Simulation summary

G0W0+BSE run on monoclinic Ca2PbBr6 (space group C2/m), (001) biaxial strain, ε = +2.4% finished: electron–hole binding energy of the lowest direct excitonic state = 0.679 eV, lowest dipole-allowed exciton energy = 4.310 eV, refractive index at 589 nm including excitonic effects = 2.040
TM run on tetragonal ZrTiAg (space group I4mm), under uniaxial strain of +2% in the [100] direction, other dimensions fixed finished: calculated energy gap = 0.0 eV
DFT-HSE06 run on triclinic C16H22Cl6F2N2Sn (space group P-1) finished: calculated lowest direct bandgap = 3.81 eV, calculated band gap with SOC = 3.80 eV, calculated minimum vertical band gap in the presence of SOC = 3.82 eV [experiment: optical gap = 4.24 eV]
r²SCAN+U run on orthorhombic ZnNiRhO4 (space group Imma) finished: D(E_F) = 0.37 per eV per atom
DFT-r2SCAN run on rhombohedral Mn2AlCr3S8 (space group R-3m), temp. 600 K finished: single-grain lattice thermal conductivity κ_l (a axis, 100 nm grain) = 4.7 W/mK, lattice thermal conductivity along the b axis within a single 100 nm grain = 4.7 W/mK, κ_L along c in a single 100 nm grain = 4.2 W/mK
DFT-r2SCAN run on rhombohedral Zr2WMn3 (space group R-3m) finished: bulk modulus K = 142 GPa
DFT-r2SCAN run on monoclinic LaAu2Sn3 (space group C2/m) finished: total DOS at the Fermi energy calculated with SOC = 0.31 per eV per atom
r²SCAN+rVV10 run on trigonal GaSiS3 (space group P-31m) finished: maximum phonon frequency = 596 cm-1, average phonon frequency ⟨ω⟩ = 261 cm-1, Debye temperature from the first moment of the phonon density of states = 500 K, widest gap in the phonon density of states = 96 cm-1, energy of zero-point lattice vibrations = 48.5 meV atom⁻¹, specific heat at constant volume at 298 K = 0.551 kJ/(kg K)
SevenNet-l3i5+D3(BJ) (machine-learned potential) run on orthorhombic mercury selenide (HgSe) (space group Pnma), two-dimensional structure, N = 2 layers finished: energy of cleavage = 0.5 J/m^2
DFT-r2SCAN run on monoclinic Sc2Se (space group C2/m) finished: lightness (L*) = 70, CIELAB a* = -1, color parameter b* = 5, chroma in the CIE L*a*b* colour space = 6
HSE06 with spin–orbit coupling run on tetragonal Y2Cu2O2TeSe (space group P4mm) finished: intrinsic electrical conductivity divided by the relaxation time at 900 K = 5.1e-05 ×10¹⁸ per Ω m s
RPBE run on cubic Co2VGa (space group Fm-3m) finished: average volume per atom = 12 Å3/atom [experiment: volume = 12.08 Å³/atom (diffraction)]